Task: estimate the r2SCAN result for the (210) face of B2 LuMg.
Answer: work function 3.43 eV

Task: estimate the r²SCAN+U+rVV10 result for LiV3I8 in R-3m.
Answer: site moments (V) 2.52 μB

Q: What does HSE06 give for wadeite-type potassium tetrasilicate?
A: The volume is 12.1 Å³/atom.
Experimentally, K2Si4O9 (P63/m) has a volume of 12.00 Å³/atom (diffraction).

Q: What does r2SCAN give for Ca2IrPdP2 in Pmc21 (remark: metallic, and in good metals electrons carry most of the heat)?
A: The bulk over shear modulus is 2.33, the longitudinal sound speed is 4.93 km/s, the transverse sound speed is 2.57 km/s, the mean sound speed is 2.88 km/s, the Debye temperature is 318 K and the minimum lattice thermal conductivity is 0.77 W/(m K).

Q: What does r2SCAN give for Ti6O in P-31m?
A: The superconducting temperature at other mu star (0.10) is 1.0 K and the superconducting temperature at other mu star (0.16) is 0.15 K.

Q: What does r²SCAN + spin-orbit coupling give for Ba5Sb2O2 in P4/mmm (remark: The undoped crystal's own electrons and holes change the coefficient by 10 μV/K or more up to 10¹⁸ per cm³ at 600 K and up to 10¹⁹ at 900 K, and the second set's often at heavier doping and lower temperature too. Those values hang on the gap, and on giving electrons and holes the same relaxation time. r2SCAN usually makes a gap too narrow. HSE06 gives these bands a gap of 0.68 eV)?
A: The undoped Seebeck coefficient (a, 300 K) is 328 μV/K, the undoped Seebeck coefficient (a, 600 K) is 179 μV/K, the undoped Seebeck coefficient (a, 900 K) is 115 μV/K, the undoped Seebeck coefficient (c, 300 K) is -537 μV/K, the undoped Seebeck coefficient (c, 600 K) is -302 μV/K and the undoped Seebeck coefficient (c, 900 K) is -226 μV/K.

Q: What does PET-OMAD-S (machine-learned potential) give for Mg3MoN3 in Cmcm (+1.6% biaxial strain in the (001) plane, other dimensions held) (remark: doubtful: it relaxed to a cell whose proportions differ from the given one's by over 8%)?
A: The energy relative to the unstrained cell is 2.746 meV/atom and the mean in-plane stress, positive in tension is 3.979 GPa.

Q: What does r²SCAN+rVV10 give for C9H11N3O2S in Cc?
A: The mean Bader charge (C) is 0.32 e, the mean Bader charge (H) is 0.24 e, the mean Bader charge (O) is -1.21 e, the mean Bader charge (N) is -1.01 e and the mean Bader charge (S) is -0.12 e.

Task: estimate the HSE06 result for LuNiAl2 in Cmcm.
Answer: calculated band gap 0.00 eV

Task: estimate the r2SCAN result for the crystalline Mo3ZrN4–amorphous Al2O3 interface, interfacial oxygen 2 nm⁻² (remark: a learned potential made the glass; this method failed its lab check).
Answer: effective work function 4.727 eV

Task: estimate the r²SCAN+rVV10 result for the (20-3) surface of Pb2CdO2Cl2 in C2/m (ending in Cl over O, from the bulk band edges).
Answer: surface ionization energy 6.40 eV

Task: estimate the r2SCAN result for CaMg3Au2 in Pmc21.
Answer: nearest neighbours (Mg–Au) 2.68 Å and nearest neighbours (Ca–Au) 3.02 Å